Calculated properties

At the r²SCAN level, CoLa2Ni [Amm2, #38] shows a 5d-projected electron count per La site in the occupied bands of 2.4, a mean energy of the filled lanthanum 5d states measured from the Fermi level of -1.84 eV, a 4f-projected electron count per La site in the occupied bands of 0.2, a mean energy of the filled lanthanum 4f states measured from the Fermi level of -1.49 eV, a 3d-projected electron count per Co site in the occupied bands of 7.8 and a mean energy of the filled cobalt 3d states measured from the Fermi level of -2.15 eV. According to r²SCAN, a self-localized hole in AsP3Sn2Zn2 [C2, #5] (remark: no self-trapped carrier was found) has a polaron binding energy of 0.00 eV. According to r²SCAN, Ca2RuZn3 [R-3m, #166] (remark: metallic, and in good metals electrons carry most of the heat) has an electronic thermal conductivity from the Wiedemann–Franz law at 300 K of 18 W m-1 K-1, a bulk/shear modulus ratio of 2.34, a speed of longitudinal sound waves of 4.62 km s⁻¹, a sound velocity v_T (shear mode) of 2.41 km s⁻¹, a mean acoustic wave velocity of 2.70 km s⁻¹, a characteristic Debye temperature Θ of 303 K and a minimum phonon thermal conductivity of 0.75 W m-1 K-1. According to r²SCAN, Cu6F11O [P1, #1] has a V_zz(O) of -16.0 ×10²¹ V/m², an EFG asymmetry (O) of 0.73, a magnitude of C_Q(O) of 9.89 MHz and a highest ν_NQR(O) of 2.73 MHz. According to r²SCAN, CrPtZr2 [P4/mmm, #123] has a real permittivity ε′ at 633 nm of 1.2 and an imaginary part of the relative permittivity at 633 nm of 24. At the r2SCAN+D3(BJ) level, Al6Te7Se [Pm] shows a calculated bandgap energy of 0.00 eV. At the r2SCAN+rVV10 and r2SCAN level, C2H6KN4O4P [Fdd2, #43] shows a frequency of the strongest IR mode of 3274 1/cm, an I_IR of the strongest band of 2149 km/mol, a total intensity of the IR-active modes of 13702 km/mol and a highest polar LO phonon frequency of 3572 1/cm. At the r²SCAN level, the Mn12P7Sm2 (11-20) surface [P-6, #174] (top layer Mn, then SmP (out of Sm2P) and Mn) shows a vacuum work function of 3.16 eV. According to r2SCAN+U, O12P3SbV2 [C2/c, #15] has an E(VB) − E(VB−1) in the spin channel of the valence-band maximum of 0.01 eV. According to r²SCAN, SnYZn [P63/mmc, #194] has a CIELAB lightness L* of 78, a CIELAB a* (+ red, − green) of 4, a CIE 1976 b* coordinate of 1 and a C* (CIELAB color) of 4. According to HSE06, As2ScTi2Zr [I4mm, #107] (in the unit cell of ScZrTi2Sb2) has a minimum optical phonon frequency ω_min at the Γ point (imaginary modes negative) of 111.3 1/cm. According to r²SCAN, ScIrZn4 [F-43m] has an E above hull of 0.0 meV/atom, a cohesive energy of 3.36 eV/atom, a ρ_calc of 9.72 g/cm^3 and an E_form (SOC) of -0.511 eV/atom. At the r²SCAN level, AsBiCaMgSr [Cmc21, #36] (remark: doubtful: two programs disagree under PBEsol) shows a direction-averaged hole mass m_h (harmonic mean) of 0.340 m₀. At the PBEsol level, InNi2Ti [Fm-3m, #225] shows a mean density of states in a window of roughly ±0.2 eV centred on E_F of 0.866 states/eV per atom and an average band velocity magnitude at E_F of 2.782 10⁵ m/s. According to r²SCAN, Au2SSnTe3Zn [Cm, #8] has a heat of formation of -0.20 eV/atom. According to MACE-MPA-0 (machine-learned potential), cubic copper(I) nitride has a volume of 13.9 Å³/atom. Measurements on it find a volume of 13.87 Å³/atom (diffraction). At the r2SCAN+rVV10 level, the (201) surface of HgTeSe2 [C2/m] shows a surface energy per unit area of 0.29 J/m^2. According to r²SCAN, S2SbY4 [Cmcm, #63] has a volume-specific absorption cross-section σ_abs/V of a small sphere in H₂O (400–700 nm) of 24 μm²/μm³ and a volume-specific absorption cross-section σ_abs/V of a small sphere in H₂O (700–1350 nm) of 8.5 μm²/μm³. According to r2SCAN, for one domain at 0 K, wurtz-stannite Ag2CdGeS4 has an absolute c-axis piezoelectric strain coefficient d_33 of 9.0 pC/N. At the r2SCAN+rVV10 level, BiPtTe [P213] shows a shear modulus of 38.7 GPa, a Young's modulus of elasticity of 103 GPa, a Poisson's ratio of 0.33, a ρ_calc of 11.8 g/cm^3, a B of 100 GPa and a universal elastic anisotropy index of 0.11. Experimentally, BiPtTe (maslovite, Pa-3) has a density of 11.81 g/cm³ (calculated from X-ray cell). According to r²SCAN, Ge9Pd25 [P-3, #147] has a heat of formation of -0.44 eV/atom. At the r²SCAN level, a neutral Pt vacancy in CaPtSi3 [I4mm, #107] (Pt-rich chemical potentials) shows a ΔE_f without atomic relaxation of 4.12 eV. At the HSE06 level, substitutional Ga on the Ge site (next to 3 Si and 1 Sn) in Ge2Si5Sn [Pm, #6] (on 1 of 8 sublattice sites) shows a calculated maximum gap around the Fermi energy of 0.494 eV and a calculated ε(lowest unoccupied) − ε(highest occupied) of 0.000 eV. According to r²SCAN, skutterudite CeGe12Pt4 has a density of states at the Fermi energy of 0.60 per eV per atom. At the r2SCAN+rVV10 level, Cu2HfSe3 [P21/m, #11] shows an overall nucleus-to-nucleus thickness of the 2D sheet of 3.44 Å, a single-layer strain on separation from the parent crystal of 0.0 %, an interlayer spacing in the crystal of 6.25 Å and a closest interlayer contact distance of 3.67 Å. At the HSE06 level, interstitial Si in Ca6K2O15Si4 [P2/c, #13] shows a (2-/4-) charge transition level above the VBM of 6.46 eV and a (2-/4-) charge transition level below the CBM of 0.20 eV. According to r²SCAN, Ho2Ni2In [P4/mbm] has a hyperbolic window width of 0.00 eV and an average interband ε₂ between 800 and 2500 nm of 43. According to r²SCAN, NScTi2Zn [P4/mmm, #123] has a ρλ product along the least favorable axis of 31.6 ×10⁻¹⁶ Ω m². At the HSE06 level, CeHgSbO [P4/nmm] shows a calculated minimum direct band gap of 0.49 eV. At the r²SCAN level, CuS2Sr [P4/nmm, #129] shows a plasma frequency ω_p of 3.45 eV, an rms Fermi velocity ⟨v_F²⟩^(1/2) of 5.48 ×10⁵ m/s, a product of resistivity and mean free path of 25.2 ×10⁻¹⁶ Ω m², a minimum unscreened plasma frequency of 0.91 eV, a largest intraband plasma frequency of 4.18 eV and a ρλ product along the best axis of 17.8 ×10⁻¹⁶ Ω m². At the PBEsol level, ScHfAs [P4/nmm] shows a volume of 19.3 Å³/atom. According to r²SCAN, the Mo9Se11 (110) surface [Cmcm, #63] (top layer Se, then Mo, 2 Se, Se, 2 Mo and 2 Mo) has a surface energy per unit area of 0.42 J/m^2.